| formula | space group | system | method | cell volume per atom [Å³ per atom] | experimental value |
|---|---|---|---|---|---|
| ZrCuSiAs-type LaZnAsO | P4/nmm | - | r²SCAN+rVV10 | 19 | - |
| Zr3TiNi4Sn4 | P-43m | - | PET-OMAD-S (machine-learned potential) | 18 | - |
| RbCu3Br2Cl2 | C2 | - | r²SCAN+rVV10 | 26 | - |
| CaMnO2 | Fd-3m | - | r²SCAN+rVV10 | 12 | - |
| Li2Cl3 | R-3c | - | WC | 19 | - |
| B1 NaCl | - | - | LDA | 21 | volume 22.43 Å³/atom (diffraction) |
| ordered Ga0.5Al0.5N | P3m1 | - | r²SCAN+rVV10 | 11 | - |
| In3GaAl2N6 | P3m1 | P3m1 ordered phase, 12% dissimilar pairs | PET-OMat-S (machine-learned potential) | 13 | - |
| fluorite CaF2 | - | at 2 GPa | r²SCAN | 13 | CaF2 (Fm-3m) at ambient pressure: volume 13.59 Å³/atom (diffraction) |
| YCr2H6 | Pmma | - | GGA-PBEsol | 8 | - |
| Rb2LaLuO4 | P-3m1 | - | r²SCAN+rVV10 | 18 | - |
| zinc-blende GaSb | - | (001) plane strained biaxially by +2% | PET-MAD-S 1.6 (machine-learned potential) | 30 | - |
| B1 BaS | - | - | MACE-MPA-0+D3(BJ) (machine-learned potential) | 33 | volume 32.58 Å³/atom (diffraction) |
| MnFeF6 | C2/c | - | r²SCAN+U | 13 | - |
| Na2Pt3Se4 | Fmmm | - | r²SCAN+rVV10 | 23 | - |
| WTiCSi | Pmm2 | - | PET-OMat-S (machine-learned potential) | 13 | - |